According to PBE, CuRb₂F₆ (I4/mmm) has a density of 3.52 g/cm³, an energy relative to the most stable decomposition products of -66 meV per atom and an energy of cohesion of 3.32 eV per atom.
At the r2SCAN level, L10 PdNi shows a density of 10.63 g/cm³, an energy relative to the most stable decomposition products of 50 meV per atom, an energy of cohesion of 4.34 eV per atom and a density of states at the Fermi energy of 1.29 per eV per atom.
At the r2SCAN+U level, ordered Na₀.₇₅Li₁.₂₅FeO₃ (C2) shows a ΔHf of -1.77 eV per atom.
At the PBEsol level, LaY (I41/amd) shows a density of 5.77 g/cm³ and a density of states at the Fermi energy of 1.93 per eV per atom.
According to r2SCAN+U, Pb₈BeMn₈O₃₂B₇ (P1) has a ΔHf of -2.11 eV per atom.
According to PBEsol, Hf2AuC (P63/mmc) has a density of 14.69 g/cm³ and a density of states at the Fermi energy of 0.76 per eV per atom.
At the r2SCAN level, Cu₂Ni₄Mg₂B (I4/mmm) shows a net magnetization of 0.00 μB per atom.
According to r2SCAN, Mg2PdB2 (P63/mmc) has a transparency bandwidth above the lowest plasmon energy of 2.00 eV, a spectral width of the hyperbolic region of 0.00 eV and a minimum plasma energy over polarizations of 5.20 eV.
According to SCAN, rock-salt RbCl (Fm-3m) (at 1 GPa) has a volume of 33.9 Å3/atom. In experiments on RbCl (Fm-3m) at ambient pressure, the volume is 35.63 Å³/atom (diffraction).
According to PBEsol, Cu₂BaS₂ (I4/mmm) ((001) biaxial strain, ε = -1.5%) (remark: doubtful) has an average in-plane stress (tensile positive) of -2.475 GPa.
At the rev-vdW-DF2 level, AlBN2 (Pmmn) shows an electron band mass of 0.59 m_e.
According to rev-vdW-DF2, GeNCl (Pca2₁) has a calculated electronic band gap of an unsupported layer of 3.17 eV.